[DFT-HSE06] trigonal cesium sodium calcium fluoride Cs3NaCa2F9 (P-3m1): calculated bandgap = 0.07 eV
[DFT-r2SCAN] tetragonal manganese nickel rhodium germanide MnNiRhGe (I-4m2): ρλ figure of merit along the worst transport axis = 19.5 ×10⁻¹⁶ Ω m², spin polarisation of the current = 40 %
[DFT-r2SCAN] cubic Zn4P6N12Se (I-43m): shortest P–N bond length = 1.63 angstrom, shortest Zn–N bond length = 2.02 angstrom, shortest Zn–Se bond length = 2.45 angstrom
[SCAN+rVV10] monoclinic mercury sulfide HgS (C2): cell volume per atom = 24.5 Å³/atom [measured: HgS (F-43m): volume 25.05 Å³/atom (diffraction)]
[DFT-r2SCAN] monoclinic sodium magnesium iridium oxide Na3Mg2IrO6 (C2/m): T_N = 57 K, T_ord (mean field) = 97 K, Curie–Weiss temperature = 66 K, energy width of the spin-wave spectrum = 59 meV, max. magnon speed = 7.3 km s⁻¹, magnon velocity (minimum) = 1.6 km s⁻¹
[DFT-HSE06] antiperovskite Ho3AlC, free carriers (electrons): Seebeck coefficient at 900 K and a carrier concentration of 1e+18 cm⁻³ = -25 μV K⁻¹, Seebeck coefficient at 900 K and a carrier concentration of 1e+19 cm⁻³ = -26 μV K⁻¹, Seebeck coefficient at 900 K and a carrier concentration of 1e+20 cm⁻³ = -39 μV K⁻¹, Seebeck coefficient at 900 K and a carrier concentration of 1e+21 cm⁻³ = -69 μV K⁻¹
[DFT-HSE06] trigonal rubidium manganese chloride Rb6Mn3Cl14 (P3): calculated bandgap = 1.23 eV
[r2SCAN + spin-orbit coupling] cubic Nb3V intermetallic (Fm-3m): V orbital moment for magnetization along [1 1 −1] = -0.047 μB
[r2SCAN0] tetragonal calcium tungsten oxide CaWO4 (I4_1/a): E_f = -2.82 eV per atom [measured: formation enthalpy -1645.2 kJ/mol (single crystal, 298 K)]
[r2SCAN+rVV10] tetragonal Cs2SrBr2Cl2 (I4/mmm): abs(C_Q) for Sr = 10.0 MHz, highest nuclear quadrupole resonance frequency of strontium = 1.67 MHz, principal EFG component V_zz at the Br site = 1.25 ×10²¹ V/m², asymmetry parameter of the electric field gradient at Br = 0.00, abs(C_Q) for Br = 9.35 MHz, highest nuclear quadrupole resonance frequency of bromine = 4.68 MHz
[DFT-HSE06] CsRuIO6 (P312): calculated smallest direct gap = 2.04 eV
[DFT-r2SCAN] (40-1) monoclinic Sc6CN2 surface (C2/m): γ_surf = 1.52 J m⁻²
[DFT-PBEsol] trigonal Hf2CN4 (P-3m1), +3% equibiaxial strain in (0001): CBM effective mass = 1.06 m0
[DFT-r2SCAN] hexagonal tungsten osmium nitride W2OsN (P6_3/mmc): smallest principal plasma frequency = 2.02 eV, maximum plasma frequency over all directions = 4.79 eV, ħω_p,a = 4.79 eV, ω_p (E ∥ b) = 4.79 eV, unscreened plasma frequency along c = 2.02 eV, Fermi velocity (RMS average) = 5.27 10⁵ m/s
[r2SCAN-L] orthorhombic scandium rhodium germanide Sc6Rh5Ge (Immm): electronic DOS in a window of about ±0.4 eV centered on the Fermi energy = 0.496 states/eV per atom
[DD-PBE0+SOC] monoclinic ZnTeO4 (P2/c), +1.2% equibiaxial strain in (010): calculated E_g (direct) = 3.635 eV
[r2SCAN with HSE06 band edges] YAG (Y3Al5O12) (Ia-3d), Ta on Al's site, site 16a at 0 0 0: trap level E_t − E_v (1+/2+) = 4.71 eV, trap depth E_c − E_t (1+/2+) = 1.54 eV, trap level E_t − E_v (0/1+) = 5.48 eV, trap depth E_c − E_t (0/1+) = 0.77 eV, trap level E_t − E_v (1-/0) = 5.75 eV, trap depth E_c − E_t (1-/0) = 0.50 eV
[r2SCAN+rVV10] Cs3Zr7BCl20 (R-3c), (10-11) surface, ending in Cl over 2 Cl (out of ZrCl3), ZrCl2 (out of ZrCl4), ZrCl2 (out of ZrCl3) and Cl and, on the other side, ending in Cl (out of ZrCl3) over 2 Cl (out of ZrCl4), ZrCl (out of ZrCl3), Cl, Zr, Cl, 2 Cl and Zr: average surface energy of the two slab faces = 0.31 J m⁻², energy of filled surface states above the top of the valence band = 0.20 eV, tensile surface stress averaged over both faces and all in-plane directions = 0.1 N/m
[DFT-r2SCAN] HfPt3Al (C2/m): partial DOS of Hf 5d states at E_F per eV and Hf atom = 0.40, partial DOS of Pt 5d states at E_F per eV and Pt atom = 0.17, partial DOS of Al 3p states at E_F per eV and Al atom = 0.22
[r2SCAN+rVV10] hexagonal WMoTe2Se2 (P-6m2): CBM effective mass = 0.71 m0
[r2SCAN+rVV10] Fm-3m VN(100) on Fd-3m LaNi2(110): separation work = 2.52 J m⁻², shortest nearest-neighbour distance across the interface = 1.84 angstrom, contact potential difference Φ(film) − Φ(substrate) = 0.93 eV
[r2SCAN with HSE06 band edges] La3BeAlS7 (P63), S vacancy, site 6c at 0.11 0.59 0.28, in the growth that favours it most (remark: further charges may be stable): ΔH_f (E_F = E_VBM + E_g/2) = 0.34 eV
[DFT-r2SCAN] ScMg5Pt6 (Cmmm): density of states at the Fermi level = 0.23 per eV per atom
[r2SCAN with HSE06 band edges] spinel Sn3N4, nitrogen vacancy, in equilibrium with the competing phases the host would decompose into: defect formation energy of the +3 charge state for E_F at the valence band edge = -1.59 eV, defect formation energy of the +2 charge state for E_F at the valence band edge = -1.01 eV, defect formation energy of the +1 charge state for E_F at the valence band edge = -0.26 eV, defect formation energy of the 0 charge state for E_F at the valence band edge = 1.37 eV
[DFT-r2SCAN] taaffeite (Mg3BeAl8O16): vibrational free energy at 50 K = 91 meV/atom, vibrational free energy at 100 K = 91 meV/atom, vibrational free energy at 200 K = 88 meV/atom, vibrational free energy at 298 K = 79 meV/atom, vibrational free energy at 600 K = 23 meV/atom, vibrational free energy at 1000 K = -105 meV/atom
[r2SCAN with hybrid band edges] amorphous Si0.57Hf0.43O1.26N0.49 on Si(001) (remark: a learned potential made the glass; this method failed its lab check): valence band offset (barrier for holes) = 2.72 eV, E_c(insulator) − E_v(semiconductor) = 3.05 eV
[DFT-HSE06] hexagonal CaYRh4Sn2 intermetallic (P-6m2): calculated bandgap = 0.00 eV
[DFT-r2SCAN] orthorhombic Pd3Pt3In2 intermetallic (Pmmm): Im ε_inter at ħω = 3 eV = 13, Im ε_inter at ħω = 5 eV = 6.7
[PET-OMAD-S (machine-learned potential)] Ti4Pt4SnSi3 (I-42m): lowest ω_opt(Γ) (< 0 if imaginary) = 102.1 cm⁻¹, κ_l,avg (300 K) = 18.64 W/mK, κ_lat ⊥ c at 300 K = 19.74 W/mK, lattice contribution to the c-axis thermal conductivity at 300 K = 16.45 W/mK, isotropic average of the lattice thermal conductivity tensor at 300 K in the absence of isotopic disorder = 19.08 W/mK
[DFT-r2SCAN] hexagonal scandium niobium nitride ScNbN2 (P6_3/mmc): elastic stiffness C11 = 554 GPa, elastic stiffness C12 = 154 GPa, elastic stiffness C13 = 130 GPa, elastic stiffness C33 = 576 GPa, elastic stiffness C44 = 197 GPa
[r2SCAN+rVV10] rhombohedral Sb4Te3 (R-3m): rms atomic displacement of antimony per Cartesian direction at 0 K = 0.044 angstrom, rms atomic displacement of tellurium per Cartesian direction at 0 K = 0.042 angstrom
[r2SCAN+rVV10] Fm-3m Ac(110) on I-42d ZnSiAs2(110): shortest nearest-neighbour distance across the interface = 3.02 angstrom, interface dipole potential = -1.68 eV